Calculated properties

epsilon-Ag3Sn (Pmmn), (010) surface, ending in half a plane of AgSn over 2 Ag
functional: r²SCAN
surface energy: 0.82 J/m2

tetragonal HgZn4S3Se2 (I-4m2, #119)
functional: r²SCAN
formation energy: -0.78 eV/atom

orthorhombic Pd2Ag2Sn3 (Amm2, #38)
functional: PET-OMat-S (machine-learned potential)
volume: 21.2 Å³/atom

monoclinic CuPdZr2F11 (C2/m, #12)
functional: r²SCAN
site moments (Cu): 0.24 μB
site moments (Pd): 1.31 μB

tetragonal Cu2MoS4 (P-42m, #111), evaluated at temperature T = 600 K
functional: r2SCAN+rVV10
lattice thermal conductivity: 3.4 W/(m K)
isotopically pure lattice thermal conductivity: 3.4 W/(m K)
lattice thermal conductivity in 100 nm grains: 2.7 W/(m K)
lattice thermal diffusivity: 1.8 mm²/s
isochoric heat capacity: 1.89 MJ/(m³ K)
heat capacity weighted anharmonic linewidth percent of frequency: 3.4

rhombohedral AuBiS2 (R-3m, #166)
functional: PET-OMAD-S (machine-learned potential)
shear modulus (Hill average): 7.08 GPa
Young's modulus (Hill average): 20.27 GPa
elastic constant C11: 49.31 GPa
elastic constant C12: 33.57 GPa
elastic constant C13: 55.06 GPa
elastic constant C33: 154.5 GPa

RbAgBr6 (P-1)
functional: r2SCAN+rVV10 shifted to the HSE06 gap
refractive index at long wavelengths: 2.23
electronic permittivity: 4.98
refractive index at 589 nm: 2.68
birefringence at long wavelengths: 1.291
birefringence at 589 nm: 2.107
onset of direct absorption at 1 per μm: 2.18 eV

monoclinic K3AlSe3 (P21/c, #14)
functional: r2SCAN+rVV10
elastic constant (C44): 7.9 GPa
elastic constant (C55): 9.8 GPa
elastic constant (C66): 6.9 GPa
elastic constant (C15): 3.3 GPa
elastic constant (C25): -2.5 GPa
elastic constant (C35): 3.4 GPa

Zr2TaC3 (Pnma)
functional: r²SCAN
remark: metallic, and in good metals electrons carry most of the heat
bulk over shear modulus: 1.32
longitudinal sound speed: 7.71 km/s
transverse sound speed: 4.73 km/s
mean sound speed: 5.22 km/s
Debye temperature: 673 K
minimum lattice thermal conductivity: 1.8 W/(m K)

cubic Co2Zn3Si (Fd-3m, #227)
functional: r²SCAN
remark: metallic, and in good metals electrons carry most of the heat
bulk over shear modulus: 1.81
longitudinal sound speed: 5.89 km/s
transverse sound speed: 3.32 km/s
mean sound speed: 3.70 km/s
Debye temperature: 478 K
minimum lattice thermal conductivity: 1.3 W/(m K)

tetragonal Mg4LaCd (P4/mmm, #123)
functional: GGA-PBEsol
volume: 24.0 Å³/atom

rhombohedral KCu2InCl6 (R-3, #148)
functional: r2SCAN+rVV10
electron density of states mass: 0.57 m_e
effective density of conduction states at 300 K: 1.1e+19 per cm³
distance to the next conduction band: 2.27 eV
hole mass: 7.5 m_e
hole density of states mass: 15 m_e
effective density of valence states at 300 K: 1.5e+21 per cm³

triclinic CuSc23Se24S24 (P1, #1)
functional: HSE
computed band gap with spin-orbit coupling: 0.52 eV

Ba2Ta5O9 (P4/mmm)
functional: r²SCAN
volume: 13.3 Å³/atom

AgSnGaF6 (P3), +0.75% biaxial strain in the (0001) plane
functional: HSE06+BSE
binding energy of the lowest direct exciton: 2.138 eV
energy of the lowest bright exciton: 4.479 eV
refractive index at 589 nm with excitons: 1.907

trigonal Ti5NbCN5 (P3m1, #156), neutral antisite C on the N sublattice (site 5 of 5), supercell size: 48 atoms
functional: r2SCAN-L
density of states within about 0.4 eV of the Fermi level: 0.376 states/eV per atom

rhombohedral Cd4PbS4Se (R3m, #160)
functional: PET-OMat-S (machine-learned potential)
formation energy: -0.57 eV/atom

cubic Bi2Pd2O7 (Fd-3m, #227)
functional: r²SCAN
remark: has imaginary modes; without LO-TO splitting
highest zone-center phonon: 613 cm-1

monoclinic InIrO4 (P21/c, #14)
functional: r²SCAN
sizes of spin moments (with spin-orbit coupling, Ir): 0.49 μB

rhombohedral Ba2AgN (R3m, #160)
functional: GGA-PBEsol
remark: doubtful
static dielectric constant: 29.1

NH4NaPO3F·H2O (Pc)
functional: r2SCAN+rVV10
highest phonon frequency: 3614 cm-1
highest longitudinal phonon frequency at gamma: 3614 cm-1
mean phonon frequency: 997 cm-1
Debye temperature of the mean phonon frequency: 1913 K
widest phonon gap: 1295 cm-1
zero point energy: 185.5 meV/atom

amorphous Hf0.78Y0.22O1.09N0.54
functional: r2SCAN+rVV10
remark: a learned potential made the glass; this method failed its lab check; its conductivities tend to be low
Allen-Feldman thermal conductivity at 300 K: 0.805 W/(m K)
thermal diffusivity at 300 K: 0.333 mm²/s

monoclinic C12H16N6O2 (C2/c, #15)
functional: r2SCAN+rVV10
field gradient Vzz (O): 16.4 ×10²¹ V/m²
field gradient's asymmetry (O): 0.44
quadrupole coupling size (O): 10.2 MHz
highest NQR line (O): 2.95 MHz

LaPd2Si2 (I4/mmm)
functional: r²SCAN
computed band gap: 0.00 eV
lab value: band gap 0 eV (a metal, no gap)